Simulation summary

TaAuAl in P4/nmm, tetragonal / r²SCAN / occupation n_5d per Ta atom: 4.1 / DOS-weighted average of E − E_F over occupied Ta 5d states: -2.00 eV / occupation n_5d per Au atom: 9.6 / DOS-weighted average of E − E_F over occupied Au 5d states: -5.12 eV / occupation n_3p per Al atom: 2.4 / DOS-weighted average of E − E_F over occupied Al 3p states: -3.71 eV
platinum(110)/single-layer platinum ditelluride junction / r²SCAN+rVV10 (remark: the sheet didn't stay whole) / energy per unit area to separate the interface into unrelaxed slabs: 2.20 J/m2 / monolayer–substrate separation: 2.11 angstrom / work function Φ of the contact: 5.41 eV / sheet-induced vacuum level shift: -0.666 eV
NpTeI in Pmmn, orthorhombic / r²SCAN+rVV10 shifted to the HSE06 gap / long-wavelength refractive index: 2.52 / high-frequency dielectric constant ε_∞: 6.34 / real part of the complex refractive index at 589 nm: 3.01 / long-wavelength Δn: 0.282 / birefringence Δn at 589 nm: 0.784 / threshold energy for direct absorption of 1 per micrometer: 1.95 eV
ZrNbMo in Imma, orthorhombic / r²SCAN / C11: 254 GPa / C12: 129 GPa / C13: 140 GPa / C22: 221 GPa / C23: 138 GPa / C33: 235 GPa
scandium orthoaluminate perovskite / PBE0 / formation energy per atom: -3.4 eV atom⁻¹
BaHfSb₂O₈ in C2/m, monoclinic, +1.5% biaxial strain in the (001) plane / HSE06+BSE / E_b (lowest direct exciton): 1.317 eV / E_opt (first bright exciton): 2.986 eV / index of refraction at 589 nm (excitons included): 1.918
Pd3Cu2Au2 in C2/m / r²SCAN / incompressibility: 170 GPa
La4SeS3 in Pm-3m / r²SCAN+rVV10 / density of electronic states at ε_F: 0.58 per eV per atom
titanium ditelluride (0001) (P-3m1)/AuSn₄(001) (Ccce) junction / r²SCAN+rVV10 / work of separation: 0.53 J/m2 / minimum atom–atom distance between film and substrate: 2.97 angstrom / work function of TiTe₂ minus that of AuSn₄: 0.76 eV
SrPbCu₂O₂Te₂ in P3m1, trigonal / r²SCAN+rVV10 / lowest zone-centre optic mode frequency (negative when imaginary): 32.40 cm⁻¹
Gd₃Y₁₃O₂₃ in P1, triclinic / HSE06 / calculated smallest direct gap: 1.72 eV
C₁₄H₁₇N₃O₄S in P-1, triclinic / r²SCAN+rVV10 / hull distance: 229 meV/atom / cohesive energy per atom: 4.75 eV atom⁻¹ / theoretical density: 1.50 g/cc
Cd₂Al in Cmmm, orthorhombic / r²SCAN / lowest zone-centre optic mode frequency (negative when imaginary): 48.24 cm⁻¹
CH2ClI in Pna21, -1% biaxial strain in the (001) plane / LDA / electron band mass: 1.48 mₑ
C13H14AgClN2O4S2 in P-1 / r²SCAN+rVV10 / occupation n_2p per N atom: 3.5 / centroid of the occupied N 2p PDOS (E_VBM = 0): -5.01 eV / occupation n_1s per H atom: 0.7 / centroid of the occupied H 1s PDOS (E_VBM = 0): -6.13 eV / occupation n_3p per S atom: 3.9 / centroid of the occupied S 3p PDOS (E_VBM = 0): -3.11 eV
β-gallia in C2/m, monoclinic, Bi_Ga, site 4i at 0.34 0 0.19 / r²SCAN with HSE06 band edges (remark: further charges may be stable) / emission FWHM at 300 K for hole capture in charge state 0: 0.61 eV
BaCaMgMoO₆(0001) in R3, rhombohedral / r²SCAN / surface energy γ: 1.1 J/m2
Np(P₂S₆)₂ in I4₁/a, tetragonal / r²SCAN / basal-plane hole effective mass: 14 mₑ / m_h* (∥ c): 1.2 mₑ
BaAu₂SiSe₃S in P1, triclinic, at 300 K / r²SCAN+rVV10 / phonon thermal conductivity in the a direction inside one 100 nm grain: 1.3 W m⁻¹ K⁻¹ / intragrain lattice thermal conductivity along b for a grain size of 100 nm: 0.74 W m⁻¹ K⁻¹ / lattice thermal conductivity κ_L of an individual 100 nm crystallite along the c axis: 0.79 W m⁻¹ K⁻¹
Sr₂VN₃ in C2/c, monoclinic / r²SCAN / cell volume per atom: 16 A^3/atom
RbAgMgS₂ in Cmme, orthorhombic / r²SCAN + SOC / SOC-induced valence-band spin splitting: 0.00 meV / spin-splitting coefficient α_VB: 0.00 eV Å / spin-splitting energy ΔE (CB): 0.00 meV / spin-splitting coefficient α_CB: 0.00 eV Å
zincblende indium monobismuthide / PET-OMAD-S (machine-learned potential) / cell volume per atom: 38 A^3/atom [measured: InBi (P4/nmm): volume 29.88 Å³/atom (diffraction)]
AuGaS2 in Cc, Si on Ga's site, in the growth that favours it most / r²SCAN with HSE06 band edges / formation energy E_f of the defect with charge +1 for a Fermi level at the top of the valence band: 0.29 eV / formation energy E_f of the defect with charge -1 for a Fermi level at the top of the valence band: 3.76 eV / formation energy E_f of the defect with charge -2 for a Fermi level at the top of the valence band: 5.88 eV / formation energy E_f of the defect with charge -3 for a Fermi level at the top of the valence band: 8.32 eV
Ba2SrI6 in P-62m / r²SCAN+rVV10 / rms thermal displacement of Ba atoms parallel to c at 298 K: 0.139 angstrom / u_rms,⊥c(Ba, 298 K): 0.129 angstrom / rms thermal displacement of Sr atoms parallel to c at 298 K: 0.118 angstrom / u_rms,⊥c(Sr, 298 K): 0.168 angstrom / rms thermal displacement of I atoms parallel to c at 298 K: 0.146 angstrom / u_rms,⊥c(I, 298 K): 0.138 angstrom
Ba₁₆Zr₃Ti₁₂IrO₄₈ in R3m, rhombohedral / r²SCAN (remark: the magnetic order is undecided) / max. atomic moment: 0.45 Bohr magnetons / saturation magnetisation μ_0M_s: 0.01 T / energy change from FM to the most stable non-FM ordering: -1 meV per magnetic atom
RbNiRu₂O₈ in C2/m, monoclinic / HSE06 / calculated E_gap: 0.0 eV
Pt₄S₅Te₃ in Pm, monoclinic, two-dimensional (2D) nanosheet, 2 layers / rVV10 / cleavage energy: 0.6 J/m2
P63/mmc MoTe2(0001) on C2/m ZnV2O6(10-1), fit 2 / r²SCAN+rVV10 / work of separation: 0.360 J/m2 / minimum atom–atom distance between film and substrate: 3.22 angstrom / interface dipole barrier: -0.569 eV
AgAsS₂ in Cc, monoclinic / r²SCAN / effective mass of holes in the b direction: 0.49 mₑ / effective mass of holes at 16° to the a-axis: 1.1 mₑ / effective hole mass along a direction tilted 16° from the normal to the a–b plane: 2.4 mₑ
La₁₂Ru₃In₂ in I4/mmm, tetragonal / r²SCAN / ε_2^inter(0.5 eV): 68 / ε_2^inter(0.75 eV): 50 / ε_2^inter(1 eV): 44 / ε_2^inter(1.25 eV): 40 / ε_2^inter(1.5 eV): 34 / ε_2^inter(2 eV): 23
Cd₄MnSe₂Te₃ in Imm2, orthorhombic / HSE06 (remark: not the ground state) / calculated E_gap: 1.3 eV
eitelite Na₂Mg(CO₃)₂ / r²SCAN / lattice parameter along the a axis: 4.919 angstrom / length of lattice vector c: 16.216 angstrom [measured: a = 4.942, c = 16.406 Å (eitelite)]